Computed values

| Formula | Space group | Functional | Volume [Å³ per atom] | observed |
|---|---|---|---|---|
| L12 LuPt3 | Pm-3m | rVV10 | 18 | volume 16.33 Å³/atom (diffraction) |